DFT results

PBEsol+DMFT run on La3MnSb [P4mm] finished: linear specific heat coefficient γ = 11.655 mJ/(mol K²)
PBEsol+DMFT run on W2Mo2CrN5 [P3m1], P3m1 order with 9% unlike pairs finished: linear specific heat coefficient γ = 39.86 mJ/(mol K²)
PBEsol+DMFT run on intermetallic AlNi6Cu [P4/mmm, No. 123] finished: linear specific heat coefficient γ = 57.608 mJ/(mol K²)
PBEsol+DMFT run on titanium aluminum gallium oxide Ti4AlGaO2 [P-3m1, No. 164], 2:2 superlattice finished: linear specific heat coefficient γ = 15.528 mJ/(mol K²)
PBEsol+DMFT run on PdAlTe4 [C2/m], -1.6% biaxial strain in the (001) plane finished: linear specific heat coefficient γ = 5.934 mJ/(mol K²)
PBEsol+DMFT run on intermetallic WRu2Ni [P4/mmm, No. 123], under uniaxial strain of +2% in the [001] direction, other dimensions fixed finished: linear specific heat coefficient γ = 7.016 mJ/(mol K²)
PBEsol+DMFT run on TiAuIn2 [P4/mmm] finished: linear specific heat coefficient γ = 6.064 mJ/(mol K²)
PBEsol+DMFT run on ordered MgZr0.5Ti0.5, (110) surface slab, ca. 8 Å thick finished: linear specific heat coefficient γ = 6.388 mJ/(mol K²)
PBEsol+DMFT run on RuO2 [C2/m], -0.5% biaxial strain in the (001) plane finished: linear specific heat coefficient γ = 7.065 mJ/(mol K²) [measured: RuO2 (P42/mnm): Sommerfeld coefficient 5.13 mJ/(mol K²) (from 1.1 to 10 K, from the heat capacity, on a single crystal)]
PBEsol+DMFT run on CoBiS [Pmn21] finished: linear specific heat coefficient γ = 3.183 mJ/(mol K²)
PBEsol+DMFT run on C8 Si6 Ta1 V1 [Pm, No. 6], uniaxially strained by -1.5% along [100] finished: linear specific heat coefficient γ = 23.79 mJ/(mol K²)
PBEsol+DMFT run on Ti3Cu4 [I4/mmm], +0.5% uniaxial strain along [001] finished: linear specific heat coefficient γ = 16.247 mJ/(mol K²)
PBEsol+DMFT run on iron gallium germanide Fe2Ga2Ge [C2/m, No. 12] (remark: not the ground state; doubtful: the result may owe much to the strain of another method's geometry) finished: linear specific heat coefficient γ = 39.195 mJ/(mol K²)
PBEsol+DMFT run on Nb5Al [Cmmm] finished: linear specific heat coefficient γ = 13.704 mJ/(mol K²)
PBEsol+DMFT run on BaSrRh2Co2As4 [C222] finished: linear specific heat coefficient γ = 28.68 mJ/(mol K²)
PBEsol+DMFT run on FeAl6 [Cmcm] finished: linear specific heat coefficient γ = 5.971 mJ/(mol K²)